Simulation summary

Crystal  Symmetry  Case  Method  Result  measured
Rb2LiPO4  Cmc2_1  -  r2SCAN  density 3.63 g/cm³; energy above competing phases -20 meV/atom; cohesive energy 4.67 eV/atom  -
YbC6  P6_3/mmc  -  r2SCAN  calculated band gap 0.00 eV  band gap = 0 eV (a metal, no gap)
Pt2Mo-type VNi2  Immm  (110) surface, 10.2 Å film  optB86b-vdW  calculated band gap 0.00 eV  -
Li6AlCrO4F4  P2/m  -  r2SCAN+U  density 3.30 g/cm³; energy above competing phases 4 meV/atom  -
AmAsS  P4/nmm  -  r2SCAN  formation energy -1.47 eV/atom  -
Rb2KScF6  R3  -  r2SCAN  density 3.17 g/cm³; energy above competing phases 35 meV/atom; cohesive energy 4.68 eV/atom  -
CsYO2  P6_3/mmc  -  r2SCAN  magnetic moment 0.00 μB/atom  -
SnS  Pnma  -  DD-r2SCANH with spin-orbit coupling  calculated band gap 0.99 eV  band gap = 1.1 eV (herzenbergite, indirect)
Mg2TiSnO6  R3  -  LDA+U  electron effective mass 0.59 m_e  -
NaTl2O2Cl3  Pmmn  -  r2SCAN+rVV10  volume 21.5 Å³/atom  -
Li3NiCr2O6  P-1  -  r2SCAN+U  density 4.49 g/cm³; energy above competing phases 20 meV/atom  -
InBPSb  R3m  -  r2SCAN+rVV10  volume 21.7 Å³/atom  -
Ba3Pb2Ta2O12  P4/mmm  -  r2SCAN  calculated least direct gap 0.83 eV  -
SrNi2(PO4)2·2H2O  C2/m  -  r2SCAN+U+rVV10  formation energy -2.01 eV/atom  -
Li6Cd3As4  Pmm2  -  r2SCAN  magnetic moment 0.00 μB/atom  -
hcp Hf  P63/mmc  at 1.5 GPa  PBEsol  lattice constant a 3.142 Å; lattice constant c 4.975 Å; density 13.94 g/cm³; mean distance to the nearest neighbour 3.079 Å; shortest distance from Hf to its first shell of neighbours 3.079 Å; longest distance from Hf to its first shell of neighbours 3.142 Å  Hf (P63/mmc) at ambient pressure: density = 13.28 g/cm³ (298 K, from structural data); Hf (hcp, P63/mmc) at ambient pressure: a = 3.19, c = 5.05 Å